Computed values

Cu2Ni [P-62m, hexagonal]
functional: DFT-PBEsol
mean atomic volume: 11.1 Å³/atom

Y10Tl4C3 [I4/mmm]
functional: DFT-r2SCAN
mean atomic volume: 24.7 Å³/atom

Sc3Y5Sb6As2 [R-3m, rhombohedral]
functional: DFT-PBEsol
mean atomic volume: 26.0 Å³/atom

SrMg5In6 [Cmmm]
functional: DFT-r2SCAN
mean atomic volume: 24.4 Å³/atom

Co5Y2As2 [P4/mmm, tetragonal]
functional: DFT-PBEsol
mean atomic volume: 14.5 Å³/atom

AlZn5Ag2 [Pbam, orthorhombic], biaxial ε_∥ = +2%, (010) plane
functional: SevenNet-l3i5 (machine-learned potential)
mean atomic volume: 16.2 Å³/atom

CaReO3 [Pnma]
functional: DFT-HSE06
mean atomic volume: 11.7 Å³/atom

PtLaGe2As [I4mm, tetragonal]
functional: OFR2
mean atomic volume: 20.1 Å³/atom

KIn2NpI6 [R3]
functional: r2SCAN+rVV10
mean atomic volume: 45.8 Å³/atom

SbSBr [Pnma, orthorhombic]
functional: BLYP
remark: it relaxed far from the starting structure
mean atomic volume: 42.4 Å³/atom
experiment: volume = 26.01 Å³/atom (diffraction)

Ni2YSi2 [Pbcm, orthorhombic]
functional: DFT-r2SCAN
mean atomic volume: 14.3 Å³/atom
experiment: Ni2YSi2 (I4/mmm): volume = 14.97 Å³/atom (diffraction)

Ga6Ir2CeLa [Amm2, orthorhombic]
functional: rMS-RPBEl
mean atomic volume: 19.4 Å³/atom

Ag3GeO4 [P-43n, cubic]
functional: DFT-r2SCAN
mean atomic volume: 13.7 Å³/atom

In2Zn [Cmmm, orthorhombic]
functional: vdW-DF3-opt1
mean atomic volume: 22.4 Å³/atom

ordered In0.5Al0.5P0.75Sb0.25 [Cm, monoclinic]
functional: PET-OMat-S (machine-learned potential)
mean atomic volume: 25.5 Å³/atom

Hg8Cd3WTe8S4 [Cm]
functional: DFT-r2SCAN
mean atomic volume: 31.9 Å³/atom

In3Cr2Hf3 [Immm, orthorhombic], antiferromagnetic order between adjacent (001) planes
functional: DFT-PBEsol
mean atomic volume: 18.6 Å³/atom

Hg3K6Rb2O [C2/m, monoclinic]
functional: DFT-r2SCAN
mean atomic volume: 46.2 Å³/atom

PdCoSr2N [P4/mmm, tetragonal]
functional: SevenNet-0 (machine-learned potential)
mean atomic volume: 21.0 Å³/atom

PuTl2O4 [C2/m, monoclinic]
functional: r2SCAN+U
mean atomic volume: 18.9 Å³/atom

EuNH11B2 [Pnma, orthorhombic]
functional: DFT-r2SCAN
mean atomic volume: 8.7 Å³/atom

CaGe [Cmcm, orthorhombic]
functional: optB86b-vdW
mean atomic volume: 24.3 Å³/atom

ordered Ga0.5Al0.5N [Pna2_1, orthorhombic]
functional: rev-vdW-DF2
mean atomic volume: 11.1 Å³/atom

Tl2UPuSe4 [P2/m]
functional: r2SCAN+rVV10
mean atomic volume: 30.0 Å³/atom

Ti4PbO9 [C2, monoclinic]
functional: SG4
mean atomic volume: 13.5 Å³/atom

Zr2MnCu [P4/mmm], P4/mmm order with 33% unlike pairs
functional: DFT-PBEsol
mean atomic volume: 16.2 Å³/atom

filled skutterudite Ru4PrP12
functional: HSEsol
mean atomic volume: 15.0 Å³/atom

La5Si2Sb [I4/mcm, tetragonal]
functional: DFT-r2SCAN
mean atomic volume: 30.2 Å³/atom

Al5AgTe8 [C2, monoclinic]
functional: r2SCAN+rVV10
mean atomic volume: 31.1 Å³/atom

NaBa3Y3Si6O20 [Ama2]
functional: DFT-r2SCAN
mean atomic volume: 14.6 Å³/atom

Cd2BaLi2Ge2 [R-3m, rhombohedral], under uniaxial strain of +1% in the [1-100] direction
functional: DFT-PBEsol
mean atomic volume: 22.2 Å³/atom

Na2Zn4W4SiO16F6 [C2/m]
functional: HSEsol
mean atomic volume: 11.2 Å³/atom